F$_{2}$GeO in Pnna by DFT-HSE06 → calculated band gap E$_{g}$ 6.2 eV
LaTiO$_{2}$N (LTON) in Pna2$_{1}$, (112) slab by DFT-r2SCAN → specific surface energy 1.5 J m⁻²
stannite CZSiS in I$\bar{4}$2m, Zn$_{Si}$ by DFT-HSE06 → charge-state transition level (-/2-) referenced to the VBM 0.86 eV, charge-state transition level (-/2-) under the CBM 1.68 eV
ZnAmCl4 in I41/a by r2SCAN+rVV10 → Zn–Cl nearest-neighbor distance 2.28 Å, Am–Cl nearest-neighbor distance 2.93 Å
C$_{8}$H$_{9}$NO$_{9}$Zn in P$\bar{1}$ by r2SCAN+rVV10 shifted to the HSE06 gap → threshold energy for direct absorption of 1 per micrometer 3.71 eV, calculated E$_{onset}$ − E$_{g}$ 0.02 eV, threshold energy for direct absorption of 10 per micrometer 3.81 eV, α at 589 nm (direct transitions only) 0.00 per μm, ideal solar cell efficiency η (thickness L = 0.5 μm, direct absorption) 0.5 %
Ba$_{3}$Lu$_{2}$Se$_{6}$ in I4/mmm by DFT-r2SCAN (remark: without LO-TO splitting) → highest optical phonon frequency at Γ 236 cm^-1
Al$_{6}$Ca$_{3}$Ga$_{5}$ in Pmmn by DFT-r2SCAN → E$_{form}$ -0.3 eV/atom
B$_{2}$GaMg$_{2}$Rh$_{5}$ in P4/mbm by r2SCAN with spin–orbit coupling (remark: The undoped crystal's own electrons and holes change the coefficient by 10 μV/K or more up to 10²¹ per cm³ at 300 K, up to 10²¹ at 600 K and up to 10²¹ at 900 K, and the second set's often at heavier doping and lower temperature too. Those values hang on the overlap, and on giving electrons and holes the same relaxation time. r2SCAN can close a real gap) → undoped thermopower S at room temperature with relaxation time inversely proportional to the DOS 10 μV/K, undoped thermopower S at 600 K with relaxation time inversely proportional to the DOS 14 μV/K, undoped thermopower S at 900 K with relaxation time inversely proportional to the DOS 17 μV/K
(130) GaHf$_{3}$O surface in Cmcm by DFT-PBEsol → specific surface energy 1.7 J m⁻²
Pt$_{3}$Sc$_{2}$Si$_{2}$ in Pbam, neutral Vac$_{Pt}$, 2a site (0, 0, 0), Pt-rich conditions by DFT-r2SCAN → defect formation energy 2.9 eV
BiSn$_{2}$Te$_{3}$ in Immm by r2SCAN+rVV10 → g(E$_{F}$) 0.39 per eV per atom
CaPd on amorphous HfO2 by DFT-r2SCAN (remark: a learned potential made the glass) → vacuum WF of the gate electrode with the dielectric removed 2.69 eV, unrelaxed W$_{sep}$ 2.48 J m⁻²
Li2RaGeSe4 in I-42m, -1.6% biaxial strain in the (001) plane by r2SCAN+D3(BJ)-ATM → average volume per atom 26 A^3/atom
GeNi$_{4}$Tm in Cmmm by DFT-r2SCAN → average volume per atom 13 A^3/atom
AuPRbS$_{2}$Se in C2/m by r2SCAN+rVV10 → average Bader charge of Rb 0.83 e, average Bader charge of Au 0.11 e, average Bader charge of P 0.85 e, average Bader charge of Se -0.51 e, average Bader charge of S -0.64 e
PdS$_{4}$Sn in P2/m by HSE06+D3(BJ) (remark: doubtful) → calculated minimum direct band gap 1.016 eV
(11$\bar{2}$0) Br$_{2}$Li$_{4}$NNa surface in R$\bar{3}$m, 9.5 Å thin film by HSE12s → surface EA 1.9 eV
Cu3N in Pm-3m, +2.4% biaxial strain in the (110) plane by DFT-HSE06 (remark: without LO-TO splitting) → highest optical phonon frequency at Γ 673 cm^-1 [expt.: Cu3N (cubic anti-ReO3, Pm-3m): highest zone-centre phonon 629.1 cm⁻¹ (film, FTIR reflectivity and transmissivity)]
Cu2HfTeSe2 in C2/m by DFT-r2SCAN → electron effective mass along b 0.33 m_0, electron effective mass m$_{e}$* at 13° to [101] 1.4 m_0, conduction-band effective mass at 23° from the c axis 2.2 m_0
As$_{2}$Co$_{2}$Zr in I4/mmm by MS-PBEl → net magnetization 0.3 μB per atom
Cr$_{2}$O$_{6}$V in P4$_{2}$/mnm by r2SCAN+U → volume magnetization μ$_{0M}$ 0.67 T, spin polarization of the density of states at the Fermi level 100 %
C8H8CoN4O2S2 in P21/c by r2SCAN+rVV10 → hole density-of-states effective mass 5.1 m_0, effective density of states in the valence band at room temperature 2.9e+20 cm⁻³, E(VB) − E(VB−1) in the spin channel of the valence-band maximum 0.00 eV
AuNb$_{4}$Ta$_{5}$ in P4/mmm by DFT-r2SCAN → σ$_{abs}$/V for a small spherical nanoparticle in water at λ = 400–700 nm 16 μm²/μm³, σ$_{abs}$/V for a small spherical nanoparticle in water at λ = 700–1350 nm 3.6 μm²/μm³
LaAg3 in Cmcm by DFT-r2SCAN → mean La Bader volume 23.2 Å^3, mean Ag Bader volume 22.4 Å^3
ZrPt2Cu in Pmmn by DFT-r2SCAN → plasma frequency 4.96 eV, RMS Fermi velocity 6.56 ×10⁵ m/s, resistivity–mean free path product (ρλ) 14.1 ×10⁻¹⁶ Ω m², minimum plasma frequency 3.48 eV, highest plasma frequency ω$_{p}$ in any direction 5.80 eV, electrical resistivity times electron mean free path (ρ·λ) for transport along the best axis 10.8 ×10⁻¹⁶ Ω m²
Fm-3m BaSe(100) on I4/mmm CaO2(001) by r2SCAN+rVV10 → ideal work of separation 0.587 J m⁻², shortest interfacial contact distance 3.04 Å, interfacial dipole -0.0407 eV
Al$_{15}$O$_{48}$RuW$_{8}$ in P312 by DFT-HSE06 → density 6.79 g/cm³, formation energy ΔE$_{cp}$ relative to the most competing phases 76 meV/atom
ScAl$_{3}$(111) [Pm$\bar{3}$m]/AgCoO$_{2}$(0001) [P6$_{3}$/mmc] stack by r2SCAN+rVV10 (remark: this method failed a lab check: work of separation) → ideal work of separation 2.31 J m⁻²
ordered Sr$_{0.5}$Ca$_{0.5}$F$_{2}$ in R$\bar{3}$m, Ca$_{i}$ by DFT-HSE06 (remark: further charges may be stable) → charge-state transition level (2+/+) referenced to the VBM 8.35 eV, charge-state transition level (2+/+) under the CBM 0.69 eV, charge-state transition level (+/0) referenced to the VBM 8.58 eV, charge-state transition level (+/0) under the CBM 0.46 eV
X1-lutetium monosilicate by DFT-r2SCAN → rms displacement of Lu along the a axis at 298 K 0.067 Å, u$_{rms}$(Lu) along b at 298 K 0.061 Å, Lu c-axis RMS displacement at 298 K 0.068 Å, rms displacement of Si along the a axis at 298 K 0.062 Å, u$_{rms}$(Si) along b at 298 K 0.055 Å, Si c-axis RMS displacement at 298 K 0.064 Å
BaCr$_{2}$S$_{4}$ in Pmmn by DFT-r2SCAN → average volume per atom 23 A^3/atom
AsNbZr in I4/mmm by DFT-r2SCAN → reflectance (λ = 450 nm) 54 %, reflectance (λ = 550 nm) 56 %, reflectance (λ = 633 nm) 56 %, reflectance (λ = 650 nm) 58 %